Simulation summary

compound, space group, system, theory, remark, mean atomic volume [Å3/atom], measured
Pd₃NiS₈, R-3m, -, HSE06+D3, -, 19, -
SrS₂ (strontium disulfide), I4/mcm, -, r2SCAN+rVV10, -, 24, -
Pt₂Pb₃, P-3m1, -, PET-OMat-S (machine-learned potential), -, 25, -
MgTi₃N₄, I4/mmm, -, r²SCAN, -, 9, -
Ca₁₅Sn₁₆TeO₄₈, P1, -, B3LYP, -, 14, -
C₃₂H₃₂N₂O₂, P-1, -, r2SCAN+rVV10, -, 9, -
stannite-type silver zinc tin sulfide, -, under an applied pressure of 6 GPa, LDA, -, 20, -
Pb3Bi2Po2S4, R-3m, -, HSE06+D3, -, 28, -
BaGa2Se4, Cccm, -, PET-MAD-S 1.6 (machine-learned potential), -, 29, -
LuHCl, R-3m, -, r2SCAN+D3(BJ), -, 17, -
Sc₂AgSi₂, P4/mbm, -, WC, -, 17, -
Zr₃Sb₅, P-4n2, -, r²SCAN, -, 24, -
Mo₅Pt₃, Cmmm, -, r2SCAN+SOC, -, 15, -
Lu2Ni5B4, C2/m, -, r²SCAN, -, 11, -
La3SnO, Pm-3m, +0.8% biaxial strain in the (001) plane, GGA-PBEsol, -, 25, -
PtAg3, Pm-3m, at 4 GPa, GGA-PBEsol, -, 16, -
Ba₃CrNp₂O₉, Cm, -, r2SCAN+U, -, 15, -
Sn3Si, Imm2, -, LDA, -, 30, -
ZnGeO₃ (zinc metagermanate), Amm2, +1.6% axial strain in the [010] direction, r²SCAN, -, 14, -
SrMnSn, P4/nmm, -, r²SCAN, -, 28, volume = 28.01 Å³/atom (diffraction)
Y₅Pb₃, P6₃/mcm, -, "MACE-MPA-0 (a learned potential that was trained on PBE), at its own relaxed structure and not DFT's", -, 30, -
γ-cesium lead iodide, Pnma, +1% (001) biaxial strain, MACE-MPA-0 (machine-learned potential), -, 49, "unstrained CsPbI3 (Pnma): volume = 44.39 Å³/atom (293 K, diffraction)"
mu-Nb6Co7, R-3m, -, r2SCAN+rVV10, -, 14, -
SrAg₆Sn₂, P4/mmm, -, SevenNet-l3i5 (machine-learned potential), doubtful: it relaxed to a cell whose proportions differ from the given one's by over 8%, 23, -
K₃AlF₆ (potassium hexafluoroaluminate), Fm-3m, Immm starting geometry, GGA-PBEsol, -, 16, -
PaRh₃H, Pm-3m, -, r²SCAN, -, 13, -
C₂Br₃N, P2₁/c, under an applied pressure of 1.5 GPa, rVV10, -, 23, -
Ba₂IrH₅, I4mm, -, HSE12s, -, 16, -
AcSbS₃, Pna2₁, -, r2SCAN+rVV10, -, 27, -
LiBeBi, P6₃mc, -, PET-OMAD-S+D3(BJ) (machine-learned potential), -, 17, -
Mg₂CdZnSe₂S₂, C2, -, PET-MAD-S 1.6 (machine-learned potential), -, 24, -
rock-salt SrO, Fm-3m, +1.5% uniaxial strain along [001], mBEEF, -, 18, unstrained SrO (Fm-3m): volume = 17.01 Å³/atom (diffraction)